| Compound | Space group | System | measured | Theory | Remark | Result |
|---|---|---|---|---|---|---|
| orthorhombic MgSn3Br8 | C222 | - | - | HSE06 | - | calculated lowest direct bandgap 1.80 eV; calculated SOC-corrected band gap 1.64 eV; calculated smallest same-k valence-to-conduction gap with SOC 1.65 eV |
| trigonal GdTiTaO6 | P312 | - | - | HSE06 | - | calculated lowest direct bandgap 5.17 eV; ρ 7.00 g/cc; energy above the lowest-energy combination of other phases 25 meV/atom |
| BaLaNiNbO6 | P1 | - | - | HSE06 | - | calculated lowest direct bandgap 4.78 eV |
| Cs3Tb2DyTe6 | C2/m | - | - | r2SCAN+rVV10 | 4f levels left out | calculated lowest direct bandgap 2.10 eV; calculated SOC-corrected band gap 1.20 eV; calculated smallest same-k valence-to-conduction gap with SOC 1.96 eV |
| K2NaGaSb2 | Ibam | - | - | HSE06 | - | calculated lowest direct bandgap 1.18 eV; calculated SOC-corrected band gap 0.93 eV; calculated smallest same-k valence-to-conduction gap with SOC 1.02 eV |
| orthorhombic Pb3O4 | Pbam | - | - | r2SCAN+rVV10 | - | calculated lowest direct bandgap 1.91 eV |
| AuInO2 | R-3m | - | - | HSE06 | - | calculated lowest direct bandgap 2.47 eV |
| rhombohedral Na3Ag3As2 | R-3m | - | - | HSE06 | - | calculated lowest direct bandgap 0.99 eV; calculated SOC-corrected band gap 0.65 eV |
| tetragonal LiPbBiF8 | I-4 | - | - | r²SCAN | - | calculated lowest direct bandgap 3.04 eV; calculated SOC-corrected band gap 3.01 eV |
| perovskite TbScO3 | - | - | TbScO3 (Pnma): band gap = 5.61 eV (film, ellipsometry) | HSE06 | 4f levels left out | calculated lowest direct bandgap 6.37 eV |
| SiSe2 | Ibam | - | - | HSE06 | - | calculated lowest direct bandgap 3.05 eV |
| triclinic C30H26N8NiO4S6 | P-1 | - | - | r2SCAN+rVV10 | - | calculated lowest direct bandgap 0.39 eV |
| rhombohedral CsKRe2O8 | R-3m | - | - | HSE06 | - | calculated lowest direct bandgap 6.05 eV; calculated SOC-corrected band gap 5.93 eV; calculated smallest same-k valence-to-conduction gap with SOC 6.02 eV |
| monoclinic RbHgBrF2 | P2_1/m | - | - | HSE06 | - | calculated lowest direct bandgap 3.72 eV; calculated SOC-corrected band gap 3.63 eV; calculated smallest same-k valence-to-conduction gap with SOC 3.66 eV |
| monoclinic C4H10N8NiS2 | C2/c | - | - | HSE06 | - | calculated lowest direct bandgap 4.30 eV; calculated SOC-corrected band gap 4.28 eV |
| hexagonal NaCl | P6_3/mmc | - | NaCl (NaCl type, Fm-3m): band gap = 8.5 eV | HSE06 | - | calculated lowest direct bandgap 6.13 eV |
| trigonal Ba2SnTe3 | P-3m1 | - | - | HSE06 | - | calculated lowest direct bandgap 1.95 eV; calculated SOC-corrected band gap 1.73 eV; calculated smallest same-k valence-to-conduction gap with SOC 1.73 eV |
| C8H24N4P4 | I41/a | - | - | HSE06 | - | calculated lowest direct bandgap 5.50 eV; calculated SOC-corrected band gap 5.50 eV |
| rhombohedral Bi6SeO12 | R-3 | - | - | HSE06 | - | calculated lowest direct bandgap 3.25 eV; calculated SOC-corrected band gap 2.87 eV; calculated smallest same-k valence-to-conduction gap with SOC 3.10 eV |
| orthorhombic Ta3N5 | Cmcm | at the r2SCAN geometry | - | HSE06 with spin-orbit coupling | - | calculated lowest direct bandgap 2.48 eV |
| rhombohedral Sc6WO12 | R-3 | - | - | r²SCAN | - | calculated lowest direct bandgap 3.76 eV; calculated SOC-corrected band gap 3.56 eV |
| trigonal Ba2EuTe3 | P-3m1 | - | - | HSE06 | - | calculated lowest direct bandgap 1.74 eV |
| monoclinic CsCuRhBr6 | C2 | - | - | HSE06 | - | calculated lowest direct bandgap 1.86 eV |
| B2AsP | I-42d | - | - | HSE06+D3 | - | calculated lowest direct bandgap 2.01 eV; ρ 4.35 g/cc; energy above the lowest-energy combination of other phases 3 meV/atom |